Computed values

| Compound | Space group | Case | Method | Atomic volume [Å3/atom] | experiment |
|---|---|---|---|---|---|
| AsP | P2_1/m, no. 11 | - | r2SCAN+rVV10 | 23.5 | - |
| Co6Ga5Ge | Cmmm, no. 65 | - | DFT (r2SCAN) | 11.7 | - |
| Sr2MgH6 | P-3m1, no. 164 | - | hybrid DFT (HSE06) | 12.0 | - |
| Hf2Nb5 | R-3m, no. 166 | - | DFT (r2SCAN) | 19.1 | - |
| 3R-MoS2 | - | - | rVV10 | 18.5 | volume 17.61 Å³/atom (diffraction) |
| In3AlAs2Sb2 | Pmm2, no. 25 | under uniaxial strain of +3% in the [010] direction | DFT (LDA) | 29.5 | - |
| BaCaBeSb2 | Cmc2_1, no. 36 | under 0.5 GPa pressure | r2SCAN+SOC | 29.8 | - |
| In2B2AsP3 | P3m1, no. 156 | - | DFT (r2SCAN) | 18.4 | - |
| In5GaP6 | P3m1, no. 156 | - | PET-OMat-S (machine-learned potential) | 25.5 | - |
| Cd6S5Te | R3, no. 146 | - | hybrid DFT (HSE06) | 27.0 | - |
| KScGeBr6 | P-31c | - | r2SCAN+rVV10 | 32.8 | - |
| ScC2 | P6/mmm, no. 191 | - | DFT (r2SCAN) | 8.4 | - |
| Rb3Sc2F9 | R-3c | - | DFT (r2SCAN) | 16.7 | - |
| GeS2 | P2_1/c, no. 14 | - | rVV10 | 24.5 | GeS2 (I-42d): volume 22.88 Å³/atom (diffraction) |
| NH4NaLi2Lu3Be2F17 | R3 | - | DFT (r2SCAN) | 10.9 | - |
| Nb3Mo5 | Im-3m, no. 229 | - | DFT (r2SCAN) | 16.4 | - |
| Li2Ta3N5 | C2/m, no. 12 | - | DFT (r2SCAN) | 9.9 | - |
| NaAlH3 | Imm2, no. 44 | - | DFT (r2SCAN) | 14.4 | - |
| V3B7 | C2/m, no. 12 | - | DFT (r2SCAN) | 8.0 | - |
| Ta5NbC6 | P-62m, no. 189 | - | DFT-PBEsol | 11.9 | - |
| In4As3Sb | R3m, no. 160 | - | GFN1-xTB (tight binding) | 29.7 | - |
| Sc3GeS2 | Immm, no. 71 | - | DFT (r2SCAN) | 18.8 | - |
| Ba2ZnH6 | P-3m1, no. 164 | - | DFT-PBEsol | 12.8 | - |
| dehydroxylated pyrophyllite (Al2Si4O11) | P-1 | +1.5% biaxial strain in the (001) plane | HSE06+D3(BJ) | 13.1 | unstrained Al2Si4O11 (P-1): volume 13.02 Å³/atom (diffraction) |
| Na2LiAu3 | P6_3/mmc, no. 194 | - | DFT (r2SCAN) | 19.2 | - |
| CsNbF6 | R-3, no. 148 | - | DFT (r2SCAN) | 18.1 | volume 18.22 Å³/atom (diffraction) |
| BaCu3Si | R3m, no. 160 | - | DFT (r2SCAN) | 19.5 | - |
| Ti6SnPb | Amm2 | - | MACE-MPA-0 (machine-learned potential) | 18.3 | - |
| SnPb4S2Te3 | I4mm, no. 107 | - | DFT-PBEsol | 30.0 | - |
| LuMo2O7F | P2/c, no. 13 | - | DFT (r2SCAN) | 14.1 | - |
| RbMoTeO6 | P312 | +0.5% uniaxial strain along [0001] | DFT-PBEsol | 17.0 | - |
| Cr3Al | Pm-3n, no. 223 | - | AM05 | 11.7 | - |